{"compound": "monoclinic indium oxychloride (InOCl)", "space_group": "C2/m", "method": "HSEsol", "formation energy per atom [eV atom⁻¹]": -1.47}
{"compound": "monoclinic RbMnCl₄", "space_group": "P2₁/c", "method": "r2SCAN+U+rVV10", "net magnetic moment μ [μ_B/atom]": 0.67}
{"compound": "CaAgSeF", "space_group": "P4/nmm", "method": "DFT-HSE06", "calculated Eg^dir [eV]": 2.05}
{"compound": "tetragonal Tl₄SnO₄", "space_group": "I4₁/a", "method": "DFT-r2SCAN", "cell volume per atom [Å^3/atom]": 25.2}
{"compound": "cubic potassium hexachlorotantalate(V) (KTaCl₆)", "space_group": "F-43m", "method": "DFT-r2SCAN", "volumetric mass density [g/cm³]": 2.92, "ΔE vs. competing phases [meV per atom]": 6, "atomisation energy per atom [eV atom⁻¹]": 3.87}
{"compound": "3R-molybdenum ditelluride", "system": "ultrathin sheet, 2 layers thick", "method": "DFT (LDA)", "cleavage energy [J/m²]": 0.24}
{"compound": "orthorhombic NaTlO", "space_group": "Pnma", "method": "DFT-r2SCAN", "mean refractive index change per unit pressure [10⁻³ per GPa]": 26.98, "max. stress optical coefficient (SOC) [per TPa]": 19.26, "largest longitudinal-mode acousto-optic figure of merit [10⁻¹⁵ s³/kg]": 64.34, "maximum n⁷p²/(ρv) for Brillouin scattering [10⁻⁹ m² s/kg]": 1202.1}
{"compound": "Cu2Si3P5", "space_group": "Cm", "method": "DFT-r2SCAN", "net magnetic moment μ [μ_B/atom]": 0.00}
{"compound": "Bi2ZnTiO6", "space_group": "I4mm", "method": "r2SCAN+rVV10", "volumetric mass density [g/cm³]": 7.94, "ΔE vs. competing phases [meV per atom]": 49, "atomisation energy per atom [eV atom⁻¹]": 4.86}
{"compound": "GaP incorporating 45% InP and 10^18.9 magnesium atoms per cm³, grown at 1000 °C with anion share 0.65 under a hydrogen pressure of 10^−1 bar and subsequently heat-treated at 475 °C", "method": "r2SCAN", "log₁₀ of the hole density in cm⁻³": 18.90, "log10(compensating charge concentration [cm^-3])": 14.45, "dopant supersaturation [eV]": -0.270}
{"compound": "Tl2ZnS4", "space_group": "I-4", "method": "r2SCAN+rVV10", "formation energy per atom [eV atom⁻¹]": -0.40}
{"compound": "hexagonal KZnP", "space_group": "P6₃/mmc", "method": "DFT-PBE", "volumetric mass density [g/cm³]": 3.01, "atomisation energy per atom [eV atom⁻¹]": 2.30}
{"compound": "CsCu3S4", "space_group": "P6/mmm", "method": "r2SCAN+rVV10", "cell volume per atom [Å^3/atom]": 24.0}
{"compound": "monoclinic MoO₃·2H₂O", "space_group": "Cm", "method": "DFT-r2SCAN", "calculated Eg^dir [eV]": 3.48}
{"compound": "hexagonal RbO", "space_group": "P6₃/mmc", "method": "DFT-PBEsol", "remark": "without LO-TO splitting", "top zone-centre optical mode [cm^-1]": 807, "lab value": "RbO (Immm): highest zone-centre phonon 782 cm⁻¹ (powder, Raman)"}
{"compound": "Ac2BiPo", "space_group": "P4/mmm", "method": "DFT-r2SCAN", "volumetric mass density [g/cm³]": 8.91, "ΔE vs. competing phases [meV per atom]": 12, "atomisation energy per atom [eV atom⁻¹]": 4.27, "electronic DOS g(EF) [per eV per atom]": 0.41}
{"compound": "monoclinic cadmium orthotellurate", "method": "an optimally tuned hybrid (PBE-based)", "SR exact-exchange weight from optimal tuning [%]": 23.5, "spatial spread of the Wannier orbital on which the hybrid functional is tuned [Å²]": 0.96}
{"compound": "monoclinic antimony oxysulfide (Sb₂OS₂)", "space_group": "P2₁/c", "method": "DFT-HSE06", "calculated band gap [eV]": 1.98}
{"compound": "TlPtSe", "space_group": "P213", "method": "DFT-r2SCAN", "volumetric mass density [g/cm³]": 11.94, "ΔE vs. competing phases [meV per atom]": 147, "atomisation energy per atom [eV atom⁻¹]": 3.70, "electronic DOS g(EF) [per eV per atom]": 0.40}
{"compound": "tetragonal tantalum phosphide (TaP)", "space_group": "I4₁md", "method": "PBEsol, Reuss's bound at 300 K", "Reuss lower bound on the bulk modulus at T = 300 K from GGA-PBEsol [GPa]": 213, "lab value": "bulk modulus 225 GPa (synchrotron XRD in a diamond anvil cell)"}
{"compound": "monoclinic titanium triselenide (TiSe₃)", "space_group": "P2₁/m", "method": "r2SCAN+rVV10, averaged at 300 K", "direction-averaged hole mass [mₑ]": 0.72}
{"compound": "cubic LiCuSb", "space_group": "F-43m", "method": "DFT-r2SCAN", "net magnetic moment μ [μ_B/atom]": 0.00}
{"compound": "cubic Ti₃AlH", "space_group": "Pm-3m", "method": "phonons alone in r2SCAN, at 300 K", "mean free path of conduction electrons at 300 K with the r2SCAN meta-GGA [nm]": 2.6}
{"compound": "triclinic CsZnBrCl₃", "space_group": "P1", "method": "DFT-r2SCAN", "volumetric mass density [g/cm³]": 3.02, "ΔE vs. competing phases [meV per atom]": 34, "atomisation energy per atom [eV atom⁻¹]": 2.68}